{"compound": "SrIn2Sn6", "space_group": "Cmmm", "method": "r2SCAN", "N_4d(EF) of Sr in states/(eV·Sr atom)": 0.30, "N_5s(EF) of In in states/(eV·In atom)": 0.11, "N_5p(EF) of In in states/(eV·In atom)": 0.21, "N_5s(EF) of Sn in states/(eV·Sn atom)": 0.068, "N_5p(EF) of Sn in states/(eV·Sn atom)": 0.35}
{"compound": "BaSrGe", "space_group": "F-43m", "method": "GLLB-SC", "calculated energy band gap [eV]": 0.8}
{"compound": "LiInP2", "space_group": "P-421m", "method": "r2SCAN+rVV10", "mass per unit volume [g/cm^3]": 3.39, "signed distance to the hull of all other phases (positive above) [meV per atom]": 67, "atomization energy per atom [eV atom⁻¹]": 3.26}
{"compound": "AuGaS2", "space_group": "R-3m", "method": "SG4", "remark": "without LO-TO splitting", "highest phonon wavenumber at q = 0 (without LO–TO splitting) [cm-1]": 442}
{"compound": "Sr2Ag(BO3)2", "space_group": "C2/m", "method": "r2SCAN", "square root of the a-axis mean-square displacement of B at 298 K [Å]": 0.111, "rms displacement u_rms of B along [010] at T = 298 K [Å]": 0.076, "r.m.s. amplitude of thermal vibration of B along the c-axis at T = 298 K [Å]": 0.085, "square root of the a-axis mean-square displacement of O at 298 K [Å]": 0.128, "rms displacement u_rms of O along [010] at T = 298 K [Å]": 0.095, "r.m.s. amplitude of thermal vibration of O along the c-axis at T = 298 K [Å]": 0.111}
{"compound": "La2YScP4", "space_group": "P2/m", "method": "r2SCAN", "minimum Sc–P interatomic distance [Å]": 2.79, "minimum Y–P interatomic distance [Å]": 2.84, "minimum La–P interatomic distance [Å]": 2.95}
{"compound": "ZrCoRhAl", "space_group": "F-43m", "method": "r2SCAN", "reflectance (λ = 450 nm) [%]": 47, "reflectance (λ = 550 nm) [%]": 48, "reflectance (λ = 633 nm) [%]": 45, "reflectance (λ = 650 nm) [%]": 45}
{"compound": "L12 ScAl3", "method": "optB88-vdW", "orientation-averaged shear modulus G [GPa]": 66.2, "isotropic Young's modulus [GPa]": 158, "Poisson's ratio of a randomly oriented polycrystal": 0.189, "C11 [GPa]": 177, "C12 [GPa]": 38.1, "C13 [GPa]": 38.1, "measured": "shear modulus = 68 GPa, Young's modulus = 164.2 GPa (polycrystal, ultrasonic pulse echo), Poisson's ratio = 0.22 (L1_2, 298 K)"}
{"compound": "C19H15BrN2O", "space_group": "P-1", "method": "r2SCAN+rVV10", "n(C 2p) per atom summed over filled states": 2.7, "VBM-referenced center of mass of the occupied C 2p partial DOS [eV]": -5.46, "n(H 1s) per atom summed over filled states": 0.6, "VBM-referenced center of mass of the occupied H 1s partial DOS [eV]": -6.66, "n(O 2p) per atom summed over filled states": 4.6, "VBM-referenced center of mass of the occupied O 2p partial DOS [eV]": -5.55}
{"compound": "C14H20N6NiS4", "space_group": "P-1", "method": "r2SCAN+rVV10", "n(Ni 3d) per atom summed over filled states": 8.7, "VBM-referenced center of mass of the occupied Ni 3d partial DOS [eV]": -1.94, "n(C 2p) per atom summed over filled states": 2.6, "VBM-referenced center of mass of the occupied C 2p partial DOS [eV]": -6.47, "n(N 2p) per atom summed over filled states": 3.2, "VBM-referenced center of mass of the occupied N 2p partial DOS [eV]": -5.56}
{"compound": "Sc3PdGa3Ge2", "space_group": "P-62m", "method": "PBEsol", "lowest ω_opt(Γ) (< 0 if imaginary) [cm-1]": 95.51, "phonon contribution to the basal-plane electrical resistivity at 300 K [μΩ·cm]": 45.78, "phonon-limited resistivity along the c axis at 300 K [μΩ·cm]": 69.73, "electron-phonon coupling parameter": 0.437, "electron mean free path (EMFP) at 300 K [nm]": 4.710}
{"compound": "ScGaN2", "space_group": "R-3m", "system": "at 2.5 GPa", "method": "PBEsol", "V/N [A^3/atom]": 10}
{"compound": "MnRuPtAl", "space_group": "F-43m", "method": "r2SCAN", "lowest ω_opt(Γ) (< 0 if imaginary) [cm-1]": 173.9}
{"compound": "YWN3", "space_group": "P21/m", "system": "calculated at 300 K", "method": "r2SCAN", "phononic part of the thermal conductivity for heat flow along the crystallographic a axis [W m-1 K-1]": 6.0, "b-axis lattice thermal conductivity [W m-1 K-1]": 14, "lattice thermal conductivity κl in the c direction [W m-1 K-1]": 7.5}
{"compound": "Cs3TlCe2Se6", "space_group": "C2/m", "method": "r2SCAN", "r2SCAN band gap without spin-orbit coupling [eV]": 0.60}
{"compound": "Mg2CdZnO4", "space_group": "I-42m", "method": "PBE0", "calculated minimum direct band gap [eV]": 3.705}
{"compound": "PtTe2 on 4H-SiC(000-1)", "method": "r2SCAN", "interface energy per unit area [J/m²]": 0.86}
{"compound": "Ga3Al2As5", "space_group": "I-4m2", "system": "+2% biaxial strain in the (001) plane, other dimensions held", "method": "r2SCAN", "E_strained − E_unstrained [meV per atom]": 8.996, "average in-plane stress (σxx + σyy)/2 (tensile > 0) [GPa]": 3.111}
{"compound": "ordered CdTe0.5Se0.5", "space_group": "P3m1", "method": "r2SCAN+rVV10", "electron DOS mass mde [m_e]": 0.098, "effective density of states at the conduction band edge at 300 K [cm⁻³]": 7.7e+17, "CB1–CB2 separation [eV]": 1.70, "hole effective mass mh* [m_e]": 0.77, "hole density-of-states effective mass [m_e]": 1.4, "VB effective density of states at 300 K [cm⁻³]": 4.2e+19}
{"compound": "Ca2NiNb2O8", "space_group": "C2/c", "method": "r2SCAN+U shifted to the HSE06 gap", "threshold energy for direct absorption of 1 per micrometer [eV]": 4.81, "calculated absorption onset relative to the band gap [eV]": 0.36, "threshold energy for direct absorption of 10 per micrometer [eV]": 5.02, "589 nm absorption coefficient due to k-conserving transitions [per μm]": 0.00, "ideal solar conversion efficiency of a 0.5 micron thick PV cell without phonon-assisted absorption [%]": 0.0}
{"compound": "CuAgB2Se4", "space_group": "P-1", "method": "r2SCAN", "V/N [A^3/atom]": 20}
{"compound": "SnMoO3", "space_group": "P-1", "method": "r2SCAN+rVV10", "V/N [A^3/atom]": 15}
{"compound": "LuNiGa5", "space_group": "P4/mmm", "method": "HSE12s", "calculated energy band gap [eV]": 0.0}
{"compound": "C13H19F2NO5", "space_group": "P-1", "method": "r2SCAN+rVV10", "formation energy from the elements [eV atom⁻¹]": -0.5}